{"compound": "KBiP2S6", "space_group": "P21, No. 4", "method": "r2SCAN meta-GGA", "bulk over shear modulus": 1.71, "longitudinal sound speed [km/s]": 2.92, "transverse sound speed [km/s]": 1.67, "mean sound speed [km/s]": 1.86, "Debye temperature [K]": 189, "minimum lattice thermal conductivity [W/(m K)]": 0.41}
{"compound": "BeCN2", "space_group": "I-4m2, No. 119", "system": "Al-for-Be substitution, in equilibrium with the phases into which the crystal would decompose", "method": "r2SCAN with HSE06 band edges", "formation energy with Fermi level at valence band top (charge +1) [eV]": -0.69}
{"compound": "Cu3As2O8", "space_group": "P-1, No. 2", "system": "-2.25% uniaxial strain along [100]", "method": "PET-OMat-S (machine-learned potential)", "remark": "not the ground state", "energy relative to the unstrained cell [meV/atom]": 1.429, "uniaxial stress, positive in tension [GPa]": -1.533}
{"compound": "hexagonal elpasolite Cs2NaAlF6", "space_group": "R-3m, No. 166", "system": "mobile holes (h⁺)", "method": "r2SCAN + SOC", "remark": "The holes are so heavy that they may hop rather than move in bands, which the calculation assumes", "Seebeck coefficient at 300 K (doping 1e+18 per cm³) [μV/K]": 797, "Seebeck coefficient at 300 K (doping 1e+19 per cm³) [μV/K]": 598, "Seebeck coefficient at 300 K (doping 1e+20 per cm³) [μV/K]": 400, "Seebeck coefficient at 300 K (doping 1e+21 per cm³) [μV/K]": 200}
{"compound": "Sr2MgIr4Ga3", "space_group": "P-4m2", "method": "r2SCAN meta-GGA", "energy of formation [eV/atom]": -0.6}
{"compound": "Si4GeC3", "space_group": "P-43m, No. 215", "system": "-1.6% biaxial strain in the (001) plane", "method": "r2SCAN meta-GGA", "volume [Å³/atom]": 12}
{"compound": "Sc2NiAl", "space_group": "P4/mmm", "method": "vdW-DF2", "energy of formation [eV/atom]": -0.5}
{"compound": "V2O2(CN2)", "space_group": "P-3m1, No. 164", "system": "at 600 K", "method": "r2SCAN meta-GGA", "frequency below which heat is carried (50%) [cm-1]": 131, "frequency below which heat is carried (90%) [cm-1]": 302}
{"compound": "TiWCu", "space_group": "P4/nmm, No. 129", "method": "EAM (force field)", "remark": "without LO-TO splitting", "top optical phonon [cm-1]": 261}
{"compound": "Fm-3m ThN(100) on P-43m Cu3NbSe4(100)", "method": "r2SCAN+rVV10 with HSE06 band edges", "remark": "this method failed a lab check: a barrier's change between two metals on one substrate", "electron barrier [eV]": 0.34, "hole barrier [eV]": 1.81}
{"compound": "LiNbO3-type MgTiO3", "system": "-1.5% uniaxial strain along [0001], other dimensions held", "method": "DFT (PBEsol)", "energy relative to the unstrained cell [meV/atom]": 2.178, "uniaxial stress, positive in tension [GPa]": -4.151}
{"compound": "BaZnO2", "space_group": "P3121, No. 152", "method": "DFT (PBEsol)", "volume [Å³/atom]": 17, "experiment": "volume = 16.84 Å³/atom (diffraction)"}
{"compound": "YCu2As2O4Te2", "space_group": "C2/m, No. 12", "method": "r2SCAN meta-GGA", "field gradient Vzz (Y) [×10²¹ V/m²]": 3.88, "field gradient's asymmetry (Y)": 0.66, "field gradient Vzz (Cu) [×10²¹ V/m²]": -0.99, "field gradient's asymmetry (Cu)": 0.44, "quadrupole coupling size (Cu) [MHz]": 5.28, "highest NQR line (Cu) [MHz]": 2.73}
{"compound": "Pt2CuAu", "space_group": "R-3m", "method": "HSE06 hybrid DFT", "theoretical band gap [eV]": 0.0}
{"compound": "Sr2NiCuSb2", "space_group": "P-6m2, No. 187", "method": "r2SCAN meta-GGA", "plasma energy [eV]": 3.1, "root mean square Fermi speed [×10⁶ m/s]": 0.47, "states of both spins at Fermi level [per eV per atom]": 0.43, "electron phonon coupling lambda": 0.20, "transport electron phonon coupling": 0.21, "phonon energy below which half of the transport coupling lies [meV]": 13}
{"compound": "SrRhP", "space_group": "P213", "method": "r2SCAN meta-GGA", "shear modulus [GPa]": 28.7, "Young's modulus [GPa]": 78.3, "Poisson ratio": 0.36, "density [g/cm³]": 5.79, "hydrostatic bulk modulus [GPa]": 95.4, "universal anisotropy index": 1.1}